At the r²SCAN level, Au3RhY4 (P4/mmm) shows an orbital-resolved DOS at EF for Y 4d (eV⁻¹ per Y atom) of 0.62, an orbital-resolved DOS at EF for Rh 4d (eV⁻¹ per Rh atom) of 0.43 and an orbital-resolved DOS at EF for Au 5d (eV⁻¹ per Au atom) of 0.087.

According to GGA-PBEsol, wurtzite ZnTe (P63mc) (started as wurtzite) has a mean atomic volume of 28.0 Å³/atom. Experimentally, it has a volume of 27.59 Å³/atom (diffraction).